At the DFT (PBE) level, CuAu-ordered InGaSb2 [P-4m2] (remark: without LO-TO splitting) shows a highest optical phonon frequency at Γ of 190 cm^-1.
According to PET-OMAD-S (machine-learned potential), α-Sn [Fd-3m] (remark: without LO-TO splitting) has a highest optical phonon frequency at Γ of 183 cm^-1. As measured, Sn (diamond cubic (alpha-Sn), Fd-3m) has a highest zone-centre phonon of 198 cm⁻¹ (film, 300 K, Raman spectroscopy).
At the DFT-LDA level, rock-salt silver chloride [Fm-3m, No. 225] (under 2 GPa pressure) (remark: without LO-TO splitting) shows a highest optical phonon frequency at Γ of 144 cm^-1. Measurements on AgCl (Fm-3m) at ambient pressure find a highest zone-centre phonon of 119 cm⁻¹ (25 K, far-infrared reflection).
According to DFT (PBEsol), rhombohedral Ba<sub>2</sub>NCl [R-3m, No. 166] (remark: without LO-TO splitting) has a highest optical phonon frequency at Γ of 360 cm^-1.
At the DFT (PBEsol) level, tetragonal Ti<sub>3</sub>VCN<sub>3</sub> [P4mm, No. 99] (remark: without LO-TO splitting) shows a highest optical phonon frequency at Γ of 657 cm^-1.
At the DFT (PBEsol) level, CsCl-type LiAg [Pm-3m, No. 221] ((110) biaxial strain, ε = +2%) (remark: without LO-TO splitting) shows a highest optical phonon frequency at Γ of 349 cm^-1.
According to DFT (PBEsol), epsilon-titanium hydride [I4/mmm, No. 139] ([001]–[110] shear strain: +2.25%) (remark: without LO-TO splitting) has a highest optical phonon frequency at Γ of 1371 cm^-1.
At the SevenNet-l3i5 (machine-learned potential) level, TiW3Al2C2 [P3m1] (remark: without LO-TO splitting) shows a highest optical phonon frequency at Γ of 634 cm^-1.
At the WC level, rhombohedral calcium cyanamide [R-3m, No. 166] ((0001) biaxial strain, ε = +1.5%) (remark: without LO-TO splitting) shows a highest optical phonon frequency at Γ of 2048 cm^-1. Experiment gives unstrained CaCN2 (R-3m) a highest zone-centre phonon of 2031 cm⁻¹ (powder, IR absorption).
At the DFT (PBEsol) level, tetragonal MoSiAs [P4/nmm, No. 129] (remark: without LO-TO splitting) shows a highest optical phonon frequency at Γ of 454 cm^-1.
At the DFT (PBEsol) level, cubic gold(I) iodide [F-43m, No. 216] (remark: without LO-TO splitting) shows a highest optical phonon frequency at Γ of 71 cm^-1.
At the DFT (PBE) level, rock-salt calcium sulfide (remark: without LO-TO splitting) shows a highest optical phonon frequency at Γ of 217 cm^-1. Experimentally, it has a highest zone-centre phonon of 229 cm⁻¹ (single crystal, infrared reflection).
According to PET-OMat-S (machine-learned potential), ScAuC [P63mc] (remark: without LO-TO splitting) has a highest optical phonon frequency at Γ of 454 cm^-1.
According to r2SCAN+rVV10, monoclinic yttrium metaborate [C2/c, No. 15] (remark: without LO-TO splitting) has a highest optical phonon frequency at Γ of 1465 cm^-1.
According to DFT (PBEsol), B1 lead sulfide (under 4 GPa pressure) (remark: without LO-TO splitting) has a highest optical phonon frequency at Γ of 110 cm^-1. As measured, PbS (Fm-3m) at ambient pressure has a highest zone-centre phonon of 65 cm⁻¹ (at 300 K).
According to PET-OMAD-S (machine-learned potential), B2 rubidium bromide (remark: without LO-TO splitting) has a highest optical phonon frequency at Γ of 73 cm^-1. Experimentally, RbBr (Fm-3m) has a highest zone-centre phonon of 88 cm⁻¹ (film, far-infrared transmission).
According to PET-OMAD-S (machine-learned potential), tetragonal Li<sub>2</sub>CaPbO<sub>4</sub> [I-42m, No. 121] (remark: without LO-TO splitting) has a highest optical phonon frequency at Γ of 536 cm^-1.
At the PET-OMat-S (machine-learned potential) level, cubic V<sub>3</sub>CdN [Pm-3m, No. 221] (remark: without LO-TO splitting) shows a highest optical phonon frequency at Γ of 631 cm^-1.
According to r2SCAN+rVV10, LiBePdBr5 [Cm] (remark: without LO-TO splitting) has a highest optical phonon frequency at Γ of 558 cm^-1.
According to SevenNet-l3i5 (machine-learned potential), tetragonal GeGaSbS<sub>4</sub> [I-4m2, No. 119] (remark: without LO-TO splitting) has a highest optical phonon frequency at Γ of 290 cm^-1.
According to DFT (PBEsol), trigonal Pt<sub>2</sub>Cu<sub>3</sub> [P-3m1, No. 164] (remark: without LO-TO splitting) has a highest optical phonon frequency at Γ of 262 cm^-1.
According to DFT (PBEsol), antifluorite Mg2Ge [Fm-3m] (remark: without LO-TO splitting) has a highest optical phonon frequency at Γ of 254 cm^-1.
At the MACE-MPA-0 (machine-learned potential) level, tetragonal RuCuNb<sub>2</sub> [P4/mmm, No. 123] (remark: without LO-TO splitting) shows a highest optical phonon frequency at Γ of 176 cm^-1.
According to MACE-MPA-0 (machine-learned potential), trigonal NbTaN<sub>2</sub> [P-3m1, No. 164] (remark: without LO-TO splitting) has a highest optical phonon frequency at Γ of 496 cm^-1.